Measured properties

## EuNi5As3 (orthorhombic LaCo5P3-type, Cmcm, Z = 4, 300 K, single crystal XRD)
Measured results
unit-cell volume: 539.1 Å³

## Ti(CoO2)2 (alloy, Fd-3m, Z = 8, 295 K, powder X-ray diffraction)
Measured results
unit-cell volume: 604.2 Å³

## H2C3S2 (P21/c, 56 atoms per cell, 150 K, diffraction)
Measured results
unit-cell volume: 781.9 Å³

## CuH6C4O6 (P21/c, 34 atoms per cell, 290 K, diffraction)
Measured results
unit-cell volume: 331.8 Å³

## Ho2Si3Rh (P63/mmc, Z = 4)
Measured results
unit-cell volume: 438.5 Å³

## BaYb2NiO5 (Pnma, Z = 4, diffraction)
Measured results
unit-cell volume: 476.2 Å³

## Ba2ScIrO6 (Fm-3m, Z = 4, 3 K, neutron powder diffraction)
Measured results
unit-cell volume: 539.2 Å³

## LaMg2Ni (Cmcm, 16 atoms per cell, diffraction)
Measured results
unit-cell volume: 364.1 Å³

## Li6VCl8 (Fm-3m, Z = 4, powder, X-ray diffraction)
Measured results
unit-cell volume: 1091 Å³

## Ni2Ta9S6 (P-62m, Z = 1)
Measured results
unit-cell volume: 299.8 Å³

## Ce8Ni18P11 (P-6m2, Z = 2, diffraction)
Measured results
unit-cell volume: 1116 Å³

## YbCuAl (ZrNiAl type, P-62m, Z = 3)
Measured results
unit-cell volume: 165.6 Å³

## YPo (Fm-3m, 8 atoms per cell, X-ray diffraction)
Measured results
unit-cell volume: 244.3 Å³

## BaY6Si3B6O24F2 (P3, 42 atoms per cell, diffraction)
Measured results
unit-cell volume: 461.4 Å³

## TbNi3Ga2 (alloy, P6/mmm, 18 atoms per cell, 30 K, neutron powder diffraction)
Measured results
unit-cell volume: 270 Å³

## Ca2MnAlO5 (Ima2, Z = 4, 2 K, neutron powder diffraction)
Measured results
unit-cell volume: 427.3 Å³

## Ga (Cmcm, 40 atoms per cell, 220 K, diffraction)
Measured results
unit-cell volume: 745.3 Å³

## LiVS2 (P-3m1, 4 atoms per cell)
Measured results
unit-cell volume: 60.73 Å³

## Gd2Fe14B (P42/mnm, 68 atoms per cell, diffraction)
Measured results
unit-cell volume: 929.8 Å³

## CsAg3Se2 (C2/m, 24 atoms per cell, diffraction)
Measured results
unit-cell volume: 624.4 Å³

## PbWO4 (scheelite, I41/a, 24 atoms per cell)
Measured results
unit-cell volume: 357.2 Å³

## ThCo5 (P6/mmm, Z = 1, diffraction)
Measured results
unit-cell volume: 86.6 Å³

## Mn3AuN (Mn4N type, Pm-3m, Z = 1, 298 K)
Measured results
unit-cell volume: 65.13 Å³

## Al2Au (Fm-3m, Z = 4, 287 K, specimen composition Al1.95Au, X-ray diffraction)
Measured results
unit-cell volume: 215.6 Å³